{"formula": "Ag2Pt5", "sg": "I4/mmm", "xc": "PET-MAD-S 1.6 (machine-learned potential)", "c44 [GPa]": 42.28, "Poisson's ratio (Voigt–Reuss–Hill average)": 0.391, "polycrystalline P-wave velocity [km s⁻¹]": 3.504, "vt (polycrystal) [km s⁻¹]": 1.482, "θD from elastic constants [K]": 198.4}
{"formula": "FePd3Ni4", "sg": "I4/mmm", "xc": "PBEsol", "c44 [GPa]": 125.0, "Poisson's ratio (Voigt–Reuss–Hill average)": 0.311, "polycrystalline P-wave velocity [km s⁻¹]": 5.678, "vt (polycrystal) [km s⁻¹]": 2.973, "θD from elastic constants [K]": 430.0}
{"formula": "ZnB2GeO6", "sg": "#148", "xc": "MACE-MPA-0 (machine-learned potential)", "c44 [GPa]": 46.92, "Poisson's ratio (Voigt–Reuss–Hill average)": 0.288, "polycrystalline P-wave velocity [km s⁻¹]": 7.554, "vt (polycrystal) [km s⁻¹]": 4.119, "θD from elastic constants [K]": 655.0}
{"formula": "NaSrBi intermetallic", "sg": "#189", "xc": "PET-OMAD-S (machine-learned potential)", "c44 [GPa]": 22.99, "Poisson's ratio (Voigt–Reuss–Hill average)": 0.210, "polycrystalline P-wave velocity [km s⁻¹]": 3.080, "vt (polycrystal) [km s⁻¹]": 1.866, "θD from elastic constants [K]": 192.3}
{"formula": "aluminum", "xc": "HSE06", "c44 [GPa]": 32.2, "c66 [GPa]": 32.2, "experiment": "C44 28 GPa (fcc, single crystal, 300 K, literature measurements)"}
{"formula": "YPd6Zn", "sg": "P4/mmm", "xc": "MACE-MPA-0 (machine-learned potential)", "c44 [GPa]": 54.98, "Poisson's ratio (Voigt–Reuss–Hill average)": 0.362, "polycrystalline P-wave velocity [km s⁻¹]": 4.131, "vt (polycrystal) [km s⁻¹]": 1.921, "θD from elastic constants [K]": 252.3}
{"formula": "copper aluminum telluride (Cu3AlTe4)", "sg": "#121", "xc": "PET-OMAD-S (machine-learned potential)", "c44 [GPa]": 12.82, "Poisson's ratio (Voigt–Reuss–Hill average)": 0.424, "polycrystalline P-wave velocity [km s⁻¹]": 3.459, "vt (polycrystal) [km s⁻¹]": 1.256, "θD from elastic constants [K]": 143.8}
{"formula": "MgYPd4Sn2 intermetallic", "sg": "#166", "xc": "MACE-MPA-0 (machine-learned potential)", "c44 [GPa]": 25.37, "Poisson's ratio (Voigt–Reuss–Hill average)": 0.368, "polycrystalline P-wave velocity [km s⁻¹]": 3.963, "vt (polycrystal) [km s⁻¹]": 1.810, "θD from elastic constants [K]": 230.0}
{"formula": "Cu4IrNiAl6 intermetallic", "sg": "#99", "xc": "SevenNet-l3i5 (machine-learned potential)", "c44 [GPa]": 48.82, "Poisson's ratio (Voigt–Reuss–Hill average)": 0.405, "polycrystalline P-wave velocity [km s⁻¹]": 4.506, "vt (polycrystal) [km s⁻¹]": 1.801, "θD from elastic constants [K]": 257.0}
{"formula": "Sr2SI2", "sg": "#166", "xc": "SevenNet-0+D3(BJ) (machine-learned potential)", "c44 [GPa]": 5.06, "Poisson's ratio (Voigt–Reuss–Hill average)": 0.309}